First-principles data

| Compound | Space group | Case | Functional | Remark | Result | observed |
|---|---|---|---|---|---|---|
| K2Zn(SeO3)2 | R-3m | - | r2SCAN | - | conduction-band density-of-states effective mass 0.90 m₀; effective DOS N_c (T = 300 K) 2.2e+19 cm⁻³; energy distance from the lowest conduction band to the next 0.21 eV; valence-band hole effective mass 6.8 m₀; m*_DOS,h 15 m₀; effective density of states at the valence band edge at 300 K 1.5e+21 cm⁻³ | - |
| Li6Yb(BO3)3 | P21/c | - | r2SCAN | - | average volume per atom 10 Å^3/atom | volume = 9.71 Å³/atom (diffraction) |
| Sc4As3S | Cmmm | - | r2SCAN | - | electronic density of states near the Fermi level (within about 0.4 eV) 0.260 states/eV per atom | - |
| BaAgIn3 | I4mm | - | r2SCAN | - | volume-normalized absorption cross section of a small nanosphere in water (400–700 nm) 17 μm²/μm³; volume-normalized absorption cross section of a small nanosphere in water (700–1350 nm) 5.7 μm²/μm³ | - |
| RbBaPdF6 | Imma | - | r2SCAN | - | electron effective mass m* 2.20 m₀ | - |
| Tl2YP2S7 | C2/c | - | r2SCAN+rVV10 shifted to the HSE06 gap | - | long-wavelength refractive index 2.40; electronic contribution to the dielectric constant 5.77; refractive index at 589 nm 2.53; zero-frequency electronic birefringence Δn(0) 0.106; birefringence at a wavelength of 589 nm 0.119; ν_d 15 | - |
| La3Ni4Ge4 | Immm | - | r2SCAN | - | volume-normalized absorption cross section of a small nanosphere in water (400–700 nm) 19 μm²/μm³; volume-normalized absorption cross section of a small nanosphere in water (700–1350 nm) 7.5 μm²/μm³ | - |
| Cu3PO4 | P-3m1 | - | r2SCAN | - | mean on-site interatomic force constant (IFC) for Cu 91 N/m; mean on-site interatomic force constant (IFC) for P 932 N/m; mean on-site interatomic force constant (IFC) for O 311 N/m | - |
| KSnSb | P63mc | - | r2SCAN | - | formation energy from the elements -0.4 eV/atom | - |
| AgPt(PO4)2 | P-1 | - | r2SCAN | - | net spin moment 0.1 Bohr magnetons per atom | - |
| HfZnGa | P-6m2 | - | r2SCAN | - | density 10.48 g/cm3; E_hull (compound itself excluded from the hull) 22 meV per atom; cohesive energy (E_coh) 3.99 eV/atom; electronic density of states at the Fermi level N(E_F) 0.33 per eV per atom | - |
| Sr3Cu3Zn2 | Cmcm | - | r2SCAN | - | ε′(633 nm) -9.7; Im(ε) at 633 nm 9.8 | - |
| HgCdS2 | Pna21 | F on S's site, site 4a at 0.08 0.62 0.63, in the growth that favours it most | r2SCAN+rVV10 with HSE06 band edges | further charges may be stable | ΔE_f(q = +1) with the Fermi energy at the VBM -0.14 eV; ΔE_f(q = -1) with the Fermi energy at the VBM 2.40 eV | - |
| AgBi2F12 | P-1 | - | r2SCAN+rVV10 | - | net spin moment 0.0 Bohr magnetons per atom | - |
| Ti6IrSe2 | P-62m | - | r2SCAN | - | ρλ along the worst axis 38.3 ×10⁻¹⁶ Ω m² | - |
| CaAsP | C2 | - | r2SCAN | - | rms displacement of P along the a axis at 298 K 0.093 Å; P rms displacement from equilibrium along b, ⟨u_b²⟩^(1/2), at 298 K 0.096 Å; r.m.s. amplitude of thermal vibration of P along the c-axis at T = 298 K 0.096 Å | - |
| V2Te9 | C2/c | (110) surface, ending in 2 Te over V, from the bulk band edges | r2SCAN+rVV10 | - | surface EA 4.6 eV | - |
| Ge3Ga3Sb3SeS2 | P31m | - | rVV10 | - | min. optical phonon freq. at Γ (imag. as negative) 50.92 cm^-1 | - |
| CaZnSiO4·H2O | Cc | at 600 K | r2SCAN | - | ω at 50% κ_ph accumulation (100 nm grains) 69 cm^-1; ω at 90% κ_ph accumulation (100 nm grains) 175 cm^-1 | - |
| BaAu | Cmcm | - | r2SCAN | - | bare Drude plasma energy 4.18 eV; unscreened plasma energy (minimum over polarisation directions) 3.31 eV; lowest plasmon energy 7.12 eV; localized surface plasmon resonance quality factor −ε_1/ε_2 at 633 nm 0.68; percentage of solar radiation absorbed by an opaque slab 47 %; visible light transmission (VLT) through a 10 nm film 62 % | - |
| MnFe6Co | R-3m | - | r2SCAN | - | K_0 166 GPa | - |
| Y2BC | C2/m | spin-orbit: if heavy | r2SCAN with the coupling to phonons | - | electronic heat capacity coefficient calculated with r2SCAN, after any correction for spin-orbit interaction 4.58 mJ/(mol K²) | - |
| Sc2Fe9Al8 | R-3m | - | r2SCAN | - | log-log slope of magnetic moment versus volume 1.33; bulk modulus 125 GPa | - |
| IrPt6CuSi4 | P-43m | - | r2SCAN | - | net spin moment 0.0 Bohr magnetons per atom | - |